Simulation summary

## Sc₆Se₅ (space group C2/m)
r²SCAN results
elastic stiffness constant C11: 128 GPa
elastic stiffness constant C12: 46.7 GPa
elastic stiffness constant C13: 61.2 GPa
elastic stiffness constant C22: 127 GPa
elastic stiffness constant C23: 58.4 GPa
elastic stiffness constant C33: 114 GPa

## CaZn₂MnF₈ (space group I4̄)
r2SCAN+U results
remark: elastically unstable
elastic stiffness constant C16: 14.7 GPa

## SrBiO₂(NO₃) (space group Cm)
r²SCAN results
elastic stiffness constant C46: 0.8 GPa

## ordered Ba₀.₂₅Ca₀.₇₅Se (space group P6₃/mmc)
r2SCAN+rVV10 results
elastic stiffness constant C11: 84.5 GPa
elastic stiffness constant C12: 29.6 GPa
elastic stiffness constant C13: 31.6 GPa
elastic stiffness constant C33: 90.9 GPa
elastic stiffness constant C44: 38.2 GPa

## Y4Ru3 (space group I-43m)
r²SCAN results
elastic stiffness constant C11: 183 GPa
elastic stiffness constant C12: 57.0 GPa
elastic stiffness constant C44: 31.1 GPa

## GdCo3B2 (space group P6/mmm)
r²SCAN results
elastic stiffness constant C11: 393 GPa
elastic stiffness constant C12: 98.6 GPa
elastic stiffness constant C13: 129 GPa
elastic stiffness constant C33: 329 GPa
elastic stiffness constant C44: 138 GPa

## C₁₄H₁₀Br₂CuN₄ (space group P2₁/c)
r2SCAN+rVV10 results
elastic stiffness constant C11: 15.6 GPa
elastic stiffness constant C12: 15.3 GPa
elastic stiffness constant C13: 10.1 GPa
elastic stiffness constant C22: 71.3 GPa
elastic stiffness constant C23: 14.0 GPa
elastic stiffness constant C33: 24.6 GPa

## elpasolite Cs₂LiYCl₆
r2SCAN+rVV10 results
elastic stiffness constant C11: 42.4 GPa
elastic stiffness constant C12: 18.3 GPa
elastic stiffness constant C44: 16.6 GPa

## CaNiRhO4 (space group C2/c)
r2SCAN+U results
elastic stiffness constant C44: 67.7 GPa
elastic stiffness constant C55: 61.6 GPa
elastic stiffness constant C66: 54.7 GPa
elastic stiffness constant C15: 11.4 GPa
elastic stiffness constant C25: -2.5 GPa
elastic stiffness constant C35: 15.8 GPa

## InSb2Se (space group P21/m)
r2SCAN+rVV10 results
elastic stiffness constant C11: 68.9 GPa
elastic stiffness constant C12: 10.0 GPa
elastic stiffness constant C13: 0.9 GPa
elastic stiffness constant C22: 94.6 GPa
elastic stiffness constant C23: 40.6 GPa
elastic stiffness constant C33: 69.1 GPa

## Mg₂RuGe (space group P6₃/mmc)
r²SCAN results
elastic stiffness constant C11: 203 GPa
elastic stiffness constant C12: 107 GPa
elastic stiffness constant C13: 52.4 GPa
elastic stiffness constant C33: 111 GPa
elastic stiffness constant C44: 52.8 GPa

## Ca3Ga3TaSi2O14 (space group P321)
r²SCAN results
elastic stiffness constant C11: 160 GPa
elastic stiffness constant C12: 77.6 GPa
elastic stiffness constant C13: 80.3 GPa
elastic stiffness constant C33: 229 GPa
elastic stiffness constant C44: 31.6 GPa
elastic stiffness constant C14: -0.6 GPa
lab value: C11 156.4 GPa (296 K, at constant electric field), C12 74.6 GPa (296 K, at constant electric field), C13 77.6 GPa (296 K, at constant electric field), C33 225.1 GPa (impedance and pulse-echo), C44 41.7 GPa (296 K, at constant electric field)

## C₄H₁₈N₂O₉P₂Zn (space group P1̄)
r2SCAN+rVV10 results
elastic stiffness constant C45: 1.6 GPa
elastic stiffness constant C46: -0.4 GPa
elastic stiffness constant C56: 1.0 GPa

## Y₂NiCu₃Al₄ (space group P4̄m2)
r²SCAN results
elastic stiffness constant C11: 169 GPa
elastic stiffness constant C12: 55.2 GPa
elastic stiffness constant C13: 86.1 GPa
elastic stiffness constant C33: 143 GPa
elastic stiffness constant C44: 38.0 GPa
elastic stiffness constant C66: 46.9 GPa

## Ca₄Co₃C₅ (space group P1̄)
r²SCAN results
elastic stiffness constant C45: -2.3 GPa
elastic stiffness constant C46: 0.2 GPa
elastic stiffness constant C56: 2.9 GPa

## MgZrAu₄ (space group Cmmm)
r²SCAN results
elastic stiffness constant C11: 240 GPa
elastic stiffness constant C12: 106 GPa
elastic stiffness constant C13: 54.3 GPa
elastic stiffness constant C22: 240 GPa
elastic stiffness constant C23: 106 GPa
elastic stiffness constant C33: 228 GPa

## Sc₂Co₂Sn₂C (space group C2/m)
r²SCAN results
elastic stiffness constant C44: 58.1 GPa
elastic stiffness constant C55: 40.2 GPa
elastic stiffness constant C66: 47.4 GPa
elastic stiffness constant C15: 3.2 GPa
elastic stiffness constant C25: 12.1 GPa
elastic stiffness constant C35: 2.1 GPa

## TaCoB (space group Pmmn)
r²SCAN results
elastic stiffness constant C44: 187 GPa
elastic stiffness constant C55: 226 GPa
elastic stiffness constant C66: 222 GPa

## Ba₃Au₄Ge₄ (space group Immm)
r²SCAN results
elastic stiffness constant C44: 29.3 GPa
elastic stiffness constant C55: 26.1 GPa

## Co₂Rh₅Pt₅ (space group C2/m)
r²SCAN results
elastic stiffness constant C46: 1.3 GPa

## MnTi₂GeO₆ (space group R3)
r2SCAN+U and HSE06 results
elastic stiffness constant C11: 244 GPa
elastic stiffness constant C12: 122 GPa
elastic stiffness constant C13: 79.7 GPa
elastic stiffness constant C33: 98.5 GPa
elastic stiffness constant C44: 24.7 GPa
elastic stiffness constant C14: 9.5 GPa

## AgTa₄S₈ (space group Pm)
r2SCAN+rVV10 results
elastic stiffness constant C44: 13.7 GPa
elastic stiffness constant C55: 11.1 GPa
elastic stiffness constant C66: 69.8 GPa
elastic stiffness constant C15: 3.3 GPa
elastic stiffness constant C25: -2.5 GPa
elastic stiffness constant C35: 0.4 GPa

## La4IrPd (space group P21/m)
r²SCAN results
remark: elastically unstable
elastic stiffness constant C11: 62.5 GPa
elastic stiffness constant C12: 26.7 GPa
elastic stiffness constant C13: 39.2 GPa
elastic stiffness constant C22: 58.0 GPa
elastic stiffness constant C23: 31.6 GPa
elastic stiffness constant C33: 95.5 GPa

## ZnNi9O10 (space group P-1)
r2SCAN+U results
elastic stiffness constant C44: 98.5 GPa
elastic stiffness constant C55: 106 GPa
elastic stiffness constant C66: 110 GPa
elastic stiffness constant C14: -5.2 GPa
elastic stiffness constant C15: -8.6 GPa
elastic stiffness constant C16: 12.0 GPa